CoY₂BaO₅ (#62) by r²SCAN+U → largest spin moment within a sphere 2.50 μB, best other order less best altermagnet -0.8 meV per magnetic atom
WCo2Pt (I-4m2), (100) surface, 9.1 Å film by LDA → work function 5.22 eV
La₀.₅Hf₀.₄Pb₀.₁O₁.₆₅ glass by r²SCAN+rVV10 (remark: a learned potential made the glass) → density 7.67 g/cm³
BaTi2O5 (C2) by MACE-MPA-0 (machine-learned potential) (remark: without LO-TO splitting) → highest zone-center phonon 859 cm⁻¹; vs experimental value: highest zone-centre phonon = 881.5 cm⁻¹ (confocal Raman)
In₄ZnMg₄ (#139) by r²SCAN → nearest neighbours (Zn–In) 3.06 Å, nearest neighbours (Mg–Mg) 3.07 Å
awaruite (Ni₃Fe) by r²SCAN → highest mode slope 3.0 cm-1/GPa, highest mode Gruneisen parameter 2.16, least Gruneisen parameter of modes from 50 cm-1 1.8, bulk modulus 210 GPa
Pt₁₂Cr₃V (#123) by r²SCAN → states at Fermi level with spin-orbit coupling 1.18 per eV per atom, cohesive energy with spin-orbit coupling 5.18 eV/atom
Cu₇Ge₃ (#12) by r²SCAN → states at the Fermi level per eV per atom of its element (Cu 3d) 0.11, states at the Fermi level per eV per atom of its element (Ge 4s) 0.097, states at the Fermi level per eV per atom of its element (Ge 4p) 0.40
(10-10) K₃Nb₃O₁₂B₂ surface (#189), half a plane of O termination above K by r²SCAN → surface energy 1.03 J/m²
VBa₂N₃ (#63) by r²SCAN → mean Bader charge (Ba) 1.41 e, mean Bader charge (V) 1.90 e, mean Bader charge (N) -1.58 e
C₁₅H₁₀CdO₆ (#13), N dopant on an O site (NO), site 4g at 0.07 0.16 0.97, in equilibrium with the phases into which the crystal would decompose by r²SCAN+rVV10 with HSE06 band edges → formation energy with Fermi level at valence band top (charge +1) 3.18 eV, formation energy with Fermi level at valence band top (charge 0) 2.63 eV, formation energy with Fermi level at valence band top (charge -1) 4.37 eV
Sn3PtS6Se2 (P3m1), -2.4% uniaxial strain along [11-20] by PET-OMat-S+D3(BJ) (machine-learned potential) → volume 21.9 Å³ per atom
Cr₂MgBaO₈ (#164) by r²SCAN → field gradient Vzz (Ba) -16.2 ×10²¹ V/m², field gradient's asymmetry (Ba) 0.00, quadrupole coupling size (Ba) 92.3 MHz, highest NQR line (Ba) 46.2 MHz, field gradient Vzz (Mg) -0.55 ×10²¹ V/m², field gradient's asymmetry (Mg) 0.00
TiBi₂CaO₆ (#146) by r²SCAN → powder d 9.15 pm/V, largest d with pump and harmonic polarised alike 12.0 pm/V, Miller ratio 0.094 pm/V
(100) RhIrBaB₂ surface (#119), 5.8 Å film by LDA → density of states within about 0.2 eV of the Fermi level 0.496 states/eV per atom
AuBa₂Se (#59) by r²SCAN+rVV10 → states at Fermi level with spin-orbit coupling 0.52 per eV per atom
bcc elemental iron by GGA-PBEsol → density of states within about 0.4 eV of the Fermi level 0.932 states/eV per atom, spin polarisation near the Fermi level 34.94 %, largest spin moment on one atom 2.089 μB; vs experimental value: ordered moment = 2.18 μB (for Fe, net of 3d and 4s parts, neutron diffraction)
lanthanum oxysulphate (La₂O₂(SO₄)) (#15), Mg dopant on a La site (MgLa), in the growth that favours it most by r²SCAN with HSE06 band edges → formation energy with Fermi level at valence band top (charge +2) 0.28 eV, formation energy with Fermi level at valence band top (charge +1) 1.23 eV, formation energy with Fermi level at valence band top (charge 0) 2.93 eV, formation energy with Fermi level at valence band top (charge -1) 3.93 eV
LiSbBr₆ (#12) by r²SCAN+rVV10 → electron mass (along b) 0.31 m_e, electron mass (along a) 0.36 m_e, electron mass (normal to the ab plane) 0.60 m_e
V₂CuO₅ (#59) by r²SCAN → magnetic moment 0.00 μB per atom
K2NaLiTeSe (I212121) by r²SCAN → mean electronic relative permittivity 3.794, long-wavelength refractive index (mean over directions) 1.948
La2RhIr (P21/m) by r²SCAN → absorption of a small sphere in water (400 to 700 nm) 12 μm²/μm³, absorption of a small sphere in water (700 to 1350 nm) 3.3 μm²/μm³
Ga₂AgLa₈ (#12) by r²SCAN → states at the Fermi level 0.88 per eV per atom
Ca3Co2O6 (C2/c), (001) surface, ending in O over CaCo, from the bulk band edges by r²SCAN+U → surface ionization energy 4.89 eV